Computed values

At the r2SCAN level, Mg8Cu [I4/mmm] shows an imaginary dielectric function ε2 (interband only) at 0.5 eV of 54, an imaginary dielectric function ε2 (interband only) at 0.75 eV of 77, an imaginary dielectric function ε2 (interband only) at 1 eV of 80, an imaginary dielectric function ε2 (interband only) at 1.25 eV of 56, an imaginary dielectric function ε2 (interband only) at 1.5 eV of 31 and an imaginary dielectric function ε2 (interband only) at 2 eV of 11.
According to r2SCAN, Y2TiPd3Ga4 [P-4m2] has an optical reflectivity R at 450 nm of 48 %, an optical reflectivity R at 550 nm of 60 %, an optical reflectivity R at 633 nm of 68 % and an optical reflectivity R at 650 nm of 67 %.
According to PBEsol+D3(BJ), InGa3N2As2 [P3m1] has a V/N of 17.1 Å³/atom.
At the r2SCAN level, Na4Mn3PaSe8 [R-3m] shows a per-atom electron population of the occupied Mn(3d) states of 5.3, a centroid of the occupied Mn 3d PDOS (EF = 0) of -3.18 eV, a per-atom electron population of the occupied Pa(6d) states of 2.8, a per-atom electron population of the occupied Pa(5f) states of 1.7, a centroid of the occupied Pa 5f PDOS (EF = 0) of -1.73 eV and a per-atom electron population of the occupied Se(4p) states of 4.9.
According to PBEsol, HfZrN2 [P4/mmm] has a lowest optical phonon frequency at Γ (imaginary shown as negative) of 176.7 cm^-1, a phonon-limited in-plane resistivity ρab at 300 K of 10.97 micro-ohm cm, a c-axis resistivity due to electron-phonon scattering at 300 K of 10.93 micro-ohm cm, a λ of 0.688 and an electron mean free path (EMFP) at 300 K of 6.169 nm.
At the r2SCAN+rVV10 level, a (10-10)-oriented hexagonal CdTe surface (terminated by CdTe over CdTe) shows a γ_surf of 0.33 J/m2.
According to r2SCAN, AuSn3 [I-42m] has an unscreened Drude ħω_p of 4.12 eV, a smallest eigenvalue of the unscreened plasma frequency tensor of 3.24 eV, a lowest plasmon excitation energy of 13.12 eV, a LSPR quality factor −ε′/ε″ (λ = 633 nm) of 0.88, a total solar absorptance of an opaque surface of 21 % and a visible light transmittance of a 10 nm film of 11 %.
At the r2SCAN + SOC level, p-type carriers in ZnPdF6 [R-3] shows a maximum S²σ/τ at 300 K of 18 ×10¹⁰ W/(m K² s), a maximum S²σ/τ at 600 K of 21 ×10¹⁰ W/(m K² s) and a maximum S²σ/τ at 900 K of 20 ×10¹⁰ W/(m K² s).
According to rVV10, C10H6O6 [C2/c] (P = 0.5 GPa) has a V/N of 9.6 Å³/atom. Experimentally, C10H6O6 (C2/c) at ambient pressure has a volume of 10.47 Å³/atom (296 K, diffraction).
According to r2SCAN, Mn2ZnGa [I4/mmm] has a formation energy of -0.16 eV per atom.
According to r2SCAN+U+rVV10, CoAuF6 [P-1] (300 K) has a frequency at which the normalised accumulated lattice thermal conductivity for 100 nm crystallites reaches 50% of 50 cm^-1 and a frequency at which the normalised accumulated lattice thermal conductivity for 100 nm crystallites reaches 90% of 199 cm^-1.
According to r2SCAN, CuZn2Al [Pmmn] has a formation energy of -0.07 eV per atom.
At the r2SCAN+rVV10 level, C15H19IN2O2S [P-1] shows an unsigned quadrupole coupling constant (QCC) of I of 126 MHz and a highest zero-field quadrupole resonance frequency of the I nuclei of 35.2 MHz.
According to HSE06, Mg on Hf's site next to interstitial H in HfO2 [Pca21] (remark: the host may rearrange around Mg_Hf–H_i(+2); a lower state of Mg_Hf–H_i(+2) may be missing) has a magnetic moment (q = +2) of 1 Bohr magnetons.
At the r2SCAN+rVV10 and r2SCAN level, TeSe2 [P21] shows a maximum longitudinal piezoelectric coefficient e33* of 1.95 C m⁻², a largest longitudinal piezoelectric modulus d of 109 pC/N, a highest shear-mode piezoelectric charge coefficient of 147 pC/N, an abs(dh) of 49.0 pC/N, a longitudinal g_max of 250 mV m/N and a maximum thickness-mode electromechanical coupling coefficient k_t² of 45.6 %.
According to r2SCAN, Ca3Cu4Ga2 [C2/m] has a density of electronic states at εF of 0.42 per eV per atom.
According to HSE06+D3, marcasite FeTe2 has a computed band-gap energy of 1.25 eV. Experimentally, it has a band gap of 0.35 eV (electrical transport).
At the HSE06 + SOC level, p-type carriers in Na2Cd(SO4)2 [C2/c] shows a S (900 K, doping 1e+18 cm⁻³) of 788 μV K⁻¹, a S (900 K, doping 1e+19 cm⁻³) of 590 μV K⁻¹, a S (900 K, doping 1e+20 cm⁻³) of 392 μV K⁻¹ and a S (900 K, doping 1e+21 cm⁻³) of 193 μV K⁻¹.
At the r2SCAN+rVV10 and r2SCAN level, In2AlSb3 [I-4m2] shows an average ħω_LO of 25 meV.
According to r2SCAN+U, Ti2RuO6 [Cmmm] has a calculated density of 5.14 g cm⁻³, an energy above the convex hull of competing phases of 31 meV/atom and a density of states at the Fermi level of 0.19 per eV per atom.
According to r2SCAN+rVV10, hexagonal Si3N4(10-10) on a Ge2Sb2Te5(0001) substrate has a W_sep of 0.827 J/m2, a shortest nearest-neighbor distance across the interface of 2.10 Å and an interface dipole of 1.85 eV.
At the r2SCAN + SOC level, conduction electrons in double perovskite Sr2InSbO6 shows a S (300 K, doping 1e+18 cm⁻³) of -368 μV K⁻¹, a S (300 K, doping 1e+19 cm⁻³) of -181 μV K⁻¹ and a S (300 K, doping 1e+20 cm⁻³) of -53 μV K⁻¹.
According to r2SCAN+rVV10, CaF2(111) on a TiAl(001) substrate (remark: an idealized interface; this method failed its lab check) has an ion-relaxed inverse interfacial capacitance Ci⁻¹ of -1.9 m²/F and an added EOT (electronic + ionic response) of -0.7 Å.
According to PBEsol, MgTiRhTl [F-43m] (remark: doubtful) has an average electronic part of the relative permittivity of 27.03 and a direction-averaged n(0) of 5.199.
At the r2SCAN level, V6C2N [P-3m1] shows a V/N of 10.6 Å³/atom.
According to r2SCAN, Lu2Ti2O7 [C2/m] has an average electronic part of the relative permittivity of 4.000 and a direction-averaged n(0) of 2.000.
According to HSE06 + SOC, BaSrZnAs2 [Cmc21] has an undoped electrical conductivity over relaxation time at 600 K of 0.00010 ×10¹⁸ per Ω m s and an undoped electrical conductivity over relaxation time at 900 K of 0.0069 ×10¹⁸ per Ω m s.
According to r2SCAN+rVV10, Rb3Pb2NpS6 [C2/m] has a net magnetic moment μ of 0.00 μ_B/atom.
At the r2SCAN level, MnPt [P4/mmm] shows an averaged Mn self-IFC of 134 N/m and an averaged Pt self-IFC of 165 N/m.
At the r2SCAN+rVV10 level, Hg2GaCl [P21/m] shows a 5d-projected local density of states at the Fermi level per eV per mercury atom of 0.003, a 4s-projected local density of states at the Fermi level per eV per gallium atom of 0.014, a 4p-projected local density of states at the Fermi level per eV per gallium atom of 0.059 and a 3p-projected local density of states at the Fermi level per eV per chlorine atom of 0.021.
According to r2SCAN, Sc4Ru5Al [P4/mmm] has a Fermi-level spin polarization of -8 %.
At the r2SCAN level, Mg3Nb6O11 [P-3m1] ((10-10) biaxial strain, ε = +1.5%) shows a strain energy per atom of 5.649 meV/atom and a mean in-plane stress (negative in compression) of 5.313 GPa.